Simulation summary

[HSEsol] kamiokite (Fe2Mo3O8): Fe spin moment = 3.43 μ_B, Mo spin moment = 0.01 μ_B [measured: ordered moment 4.6 μB (for Fe, 4.2 K, neutron powder diffraction)]